Task: estimate the r2SCAN result for monoclinic V2MoO8 (C2, monoclinic).
Answer: magnetic moment 0.00 μB/atom

Q: What does WC give for tetragonal HfZrN2(110) surface (P4/mmm, tetragonal) (11.4 Å slab)?
A: The work function is 2.38 eV.

In experiments on PbIF (P4/nmm), the volume is 26.33 Å³/atom (293 K, diffraction).
Task: estimate the PBE result for tetragonal PbIF (lead fluoroiodide) (P4/nmm, tetragonal).
Answer: volume 30.6 Å³/atom

Q: What does HSE06 give for trigonal BaSrMg4Sb4 (P-3m1, trigonal)?
A: The volume is 31.3 Å³/atom.